First-principles data

formula; space group; system; lab value; method; calculated direct band gap [eV]
ordered Cd0.5Zn0.5Se; P-4m2, no. 115; 6 GPa; Cd0.5Zn0.5Se (alloy, F-43m) at ambient pressure: band gap = 2.1 eV (experimental value quoted from Adachi's 2009 compilation); HSE06@PBE; 2.010
RbInSe2; R-3m, no. 166; -; -; WC; 1.239
HfGe2SiO8; Imm2; at 4 GPa; -; rSCAN; 2.921
ordered Sn0.5Ge0.5S0.5Se0.5; Pmc21, no. 26; -1% equibiaxial strain in (001); -; HSE06@PBE; 1.346